Simulation summary

Calculations on Sc2MgSiC in No. 123 with r2SCAN yield a Sc 3d contribution to N(E_F) in states per eV per Sc atom of 0.15, a Si 3p contribution to N(E_F) in states per eV per Si atom of 0.070 and a C 2p contribution to N(E_F) in states per eV per C atom of 0.044.
Calculations on the lanthanum gold tin sulfide LaAuSnS in No. 166 with r2SCAN+rVV10 yield a real part of the dielectric constant at a wavelength of 633 nm of 3.8 and an imaginary part of the dielectric function at 633 nm of 12.
Calculations on an oxygen-site vacancy (VO) in K2Cd(SeO3)2 in No. 166 (in the growth that favours it most) with r2SCAN with HSE06 band edges yield a defect formation energy E^f for a mid-gap Fermi level of 1.44 eV.
With r2SCAN, we obtain for Y2PtGa3 intermetallic in No. 69 a lightness (L*) of 76, an a* coordinate in CIELAB color space of 1, a yellowness (b*) of 8 and a C* value in CIELAB color space of 8.
With optB88-vdW, we obtain for 3R-TaS2 in No. 160 (-2% uniaxial strain along [0001]) a mean atomic volume of 19.2 Å³ per atom. As measured, unstrained TaS2 (Fmm2) has a volume of 35.06 Å³/atom (diffraction).
With r2SCAN with HSE06 band edges, we obtain for hydrogen at an interstitial site (H_i) in LaV2O6(IO3) in No. 57 (remark: further charges may be stable) a (+/0) thermodynamic transition level above the valence band edge of 2.50 eV and a (+/0) thermodynamic transition level below the conduction band edge of 1.46 eV.
With r2SCAN+SOC, we obtain for negative charge carriers (e⁻) in BaSrCaSeO6 in No. 216 a thermoelectric power at 300 K and a carrier density of 1e+18 cm⁻³ of -415 μV/K, a thermoelectric power at 300 K and a carrier density of 1e+19 cm⁻³ of -224 μV/K, a thermoelectric power at 300 K and a carrier density of 1e+20 cm⁻³ of -76 μV/K and a thermoelectric power at 300 K and a carrier density of 1e+21 cm⁻³ of -51 μV/K.
With HSE06, we obtain for a RbPbIO6(10-12) slab in No. 182 (O termination above O, from the bulk band edges) a surface electron affinity χ of 4.95 eV.
With r2SCAN, we obtain for CaNi2PtAl2 intermetallic in No. 65 a density ρ of 7.176 g/cm^3, an avg. NN distance r_NN of 2.542 Å, a cell length a of 5.190 Å, a b of 9.484 Å, a unit cell dimension c of 3.822 Å and an average nearest-neighbor distance around Ni (CN = 8) of 2.530 Å.
With r2SCAN+rVV10, we obtain for Rb2SnSiTe4 in No. 14 a mean atomic volume of 37.4 Å³ per atom.
With r2SCAN+rVV10, we obtain for the thallium gallium bromide Tl2GaBr3 in No. 71 a shortest Ga–Br bond length of 3.10 Å and a shortest Tl–Br bond length of 3.25 Å.
Calculations on Zn3(PO4)2 in P21/c with r2SCAN yield a shear modulus of 38.9 GPa, a Young's modulus of 102 GPa, a Poisson ratio of 0.31, a density ρ of 4.42 g/cm^3, a bulk modulus (K) of 85.1 GPa and a universal anisotropy factor A_U of 0.74. As measured, Zn3(PO4)2 (monoclinic) has a density of 4 g/cm³ (288 K).
With r2SCAN, we obtain for HoAuIn intermetallic in No. 189 a shear modulus of 41.5 GPa, a Young's modulus of 109 GPa, a Poisson ratio of 0.31, a density ρ of 11.8 g/cm^3, a bulk modulus (K) of 94.8 GPa and a universal anisotropy factor A_U of 2.3.
With HISS, we obtain for a neutral Sb-on-Pd antisite in PdCu4Sb in F-43m (24-atom cell) a density of states within about 0.4 eV of the Fermi energy of 0.192 states/eV per atom.
Calculations on YVSbO6 in No. 9 with r2SCAN+U yield an effective mass of electrons of 4.50 mₑ.
Calculations on In0.1875Al0.8125As/Al0.8125Ga0.1875As on GaP0.5Sb0.5(001) with HSE06+SOC yield a barrier height for electrons going from In0.1875Al0.8125As to Al0.8125Ga0.1875As of -0.069 eV, a barrier height for holes going from In0.1875Al0.8125As to Al0.8125Ga0.1875As of -0.056 eV, a calculated E_g(In0.1875Al0.8125As) of 1.930 eV and a calculated E_g(Al0.8125Ga0.1875As) of 1.805 eV.
Calculations on ZrIr in Pm-3m with r2SCAN yield an average partial charge on zirconium by Bader partitioning of 1.72 e and an average partial charge on iridium by Bader partitioning of -1.72 e.
With r2SCAN, we obtain for Ti3W in Fm-3m (remark: without LO-TO splitting) an ω_max(Γ) of 249 1/cm.
Calculations on electrons in RbLuS2 in R-3m with r2SCAN+SOC yield a maximum PF/τ at 300 K of 12 ×10¹⁰ W/(m K² s), a maximum PF/τ at 600 K of 33 ×10¹⁰ W/(m K² s) and a maximum PF/τ at 900 K of 60 ×10¹⁰ W/(m K² s).
Calculations on TiAl3-type Pd3In in I4/mmm with r2SCAN yield a mean Pd on-site force constant of 117 N/m and a mean In on-site force constant of 119 N/m.
With MACE-MPA-0 (machine-learned potential), we obtain for CuGeSb in No. 198 a formation enthalpy of 0.13 eV atom⁻¹.
With r2SCAN+rVV10, we obtain for the rubidium potassium thallium chloride Rb3KTl2Cl6 in No. 12 a formation energy relative to the convex hull of 17 meV per atom, an energy of cohesion of 3.24 eV atom⁻¹, a density ρ of 3.81 g/cm^3 and a formation energy with SOC of -1.880 eV atom⁻¹.
With PBEsol, we obtain for LiZrPtTl intermetallic in No. 216 a min. optical phonon freq. at Γ (imag. as negative) of 129.5 1/cm, a mean phonon thermal conductivity κ_ph at a temperature of 300 K of 5.950 W/mK and a mean phonon thermal conductivity κ_ph at 300 K, excluding phonon-isotope scattering of 6.024 W/mK.
With r2SCAN, we obtain for NaGdGe28Se6S24 in No. 2 a density ρ of 4.02 g/cm^3, an energy relative to competing phases of 116 meV per atom and an energy of cohesion of 3.62 eV atom⁻¹.
With r2SCAN+U shifted to the HSE06 gap, we obtain for BaFe2Nb2(PO4)6 in No. 14 a refractive index along the b axis at 589 nm of 1.81, a refractive index n for 589 nm light polarised at 46° to the c axis of 1.82 and a RI at 589 nm (vibration direction 40° from a) of 1.83.
Calculations on Mn2Fe3Al4 intermetallic in No. 164 (at 8 GPa) with PBEsol+SOC yield a density of states within about 0.2 eV of the Fermi energy of 0.845 states/eV per atom, a maximum atom-resolved spin moment of 1.577 Bohr magnetons and a largest absolute orbital contribution to an atom's magnetic moment of 0.040 Bohr magnetons.
With r2SCAN+rVV10, we obtain for the thallium actinium selenide Tl5AcSe4 in No. 12 a shortest Tl–Se bond length of 2.96 Å and a shortest Ac–Se bond length of 3.07 Å.
Calculations on a (100)-oriented film of RuAl8 intermetallic (about 13 Å thick ({110} on the underlying cubic axes), with Co for the outermost Al) with HISS (remark: doubtful) yield a work function of 4.42 eV.
Calculations on the calcium lanthanum tantalum nitride Ca2LaTaN4 in No. 31 (at 300 K) with r2SCAN yield a single-grain lattice thermal conductivity κ_l (a axis, 100 nm grain) of 5.8 W/mK, a b-axis lattice thermal conductivity of a single 100 nm grain of 3.2 W/mK and a lattice thermal conductivity κ_L of an individual 100 nm crystallite along the c axis of 6.7 W/mK.
With Boltzmann equation in r2SCAN, we obtain for the tin vanadium oxide SnVO4 in No. 109 (temperature: 300) (remark: without scattering by spins) an orientationally averaged κ_lat at 300 K from r2SCAN of 2.88 W/mK, a lowest directional κ_L at 300 K (r2SCAN, phonon BTE) of 2.72 W/mK and a lattice thermal conductivity anisotropy ratio κ_max/κ_min at 300 K (BTE, r2SCAN) of 1.08.
Calculations on Y2RhGe2 in C2/m with r2SCAN yield a lightness (L*) of 72, an a* coordinate in CIELAB color space of 2, a yellowness (b*) of 0.00 and a C* value in CIELAB color space of 2.
With r2SCAN+rVV10, we obtain for K2CuAsBr6 in No. 225 a mean atomic volume of 28.5 Å³ per atom.